Calculated properties

compound, space group, method, calculated band-gap energy [eV], lab value
Ruddlesden-Popper Ba2PbO4, #139, r2SCAN, 1.8, "band gap = 1.7 eV (tetragonal, powder)"
tetragonal Ba3Y2O6, #139, r2SCAN, 3.0, -